tetragonal Pt5 Sc4 Ti1 (P4/mmm); r2SCAN; volume per atom: 17.4 Å3/atom
spinel magnesium orthogermanate, uniaxial strain ε = +1.5% along [001]; vdW-DF2; volume per atom: 10.8 Å3/atom; vs measured: unstrained Mg2GeO4 (Fd-3m): volume 10.01 Å³/atom (diffraction)
orthorhombic Al1 F5 Fe1 (Immm); r²SCAN+U; volume per atom: 11.8 Å3/atom; vs measured: volume 11.71 Å³/atom (diffraction)
orthorhombic Ni1 Sc2 Si4 (Ibam); r2SCAN; volume per atom: 17.0 Å3/atom
SrYIn6 (P4/mmm); r2SCAN; volume per atom: 26.1 Å3/atom
tetragonal Cu2 La3 O8 Y1 (P4mm); r2SCAN; volume per atom: 13.8 Å3/atom
tetragonal diniobium nitride (I41/amd); r²SCAN+rVV10; volume per atom: 13.2 Å3/atom
monoclinic Hf1 Ni1 Si2 Zr1 (C2/m); r2SCAN; volume per atom: 15.7 Å3/atom
rhombohedral Mn1 Zn6 (R-3m); r2SCAN; volume per atom: 14.8 Å3/atom
BiCdSe2Br (C2/m); r²SCAN+rVV10; volume per atom: 27.2 Å3/atom; vs measured: BiCdSe2Br (Pnma): volume 27.14 Å³/atom (293 K, diffraction)
Fe3CoAl4 (P4/mmm); r2SCAN; volume per atom: 12.3 Å3/atom
cubic Fe13 Ge3 (Pm-3m); r2SCAN; volume per atom: 12.0 Å3/atom
orthorhombic Pd8 S1 Zn2 (Immm); r2SCAN; volume per atom: 14.8 Å3/atom
hexagonal Ga3 Ge3 H1 Na4 O13 (P63); r2SCAN; volume per atom: 14.6 Å3/atom
tetragonal Ba1 Ga2 Mg4 Si1 (P4/mmm); r2SCAN; volume per atom: 23.9 Å3/atom
monoclinic Bi1 Cs1 O2 (C2/c); r2SCAN; volume per atom: 24.6 Å3/atom
orthorhombic Al3 Si1 Th2 (Pmm2); r2SCAN; volume per atom: 22.6 Å3/atom
antimonselite (antimony triselenide); HSE06+D3; volume per atom: 27.6 Å3/atom; vs measured: volume 26.92 Å³/atom (diffraction)
triclinic C12H8N2Te4 (P-1), under biaxial strain of -1% in the (001) plane; r²SCAN+D3(BJ); volume per atom: 12.8 Å3/atom
monoclinic In1 Sb1 Te2 (P21/m); r²SCAN+rVV10; volume per atom: 31.3 Å3/atom
tetragonal B2 Pb1 Te4 (I422); PBEsol; volume per atom: 26.5 Å3/atom
tetragonal Au2 Mo1 Ti5 (P-4m2); r2SCAN; volume per atom: 16.2 Å3/atom
monoclinic Nb2 Ta1 Te6 (Cm); r²SCAN+rVV10; volume per atom: 26.7 Å3/atom
rhombohedral Cd1 I6 K2 Sn1 (R3), under biaxial strain of -2% in the (0001) plane; HSE06; volume per atom: 42.7 Å3/atom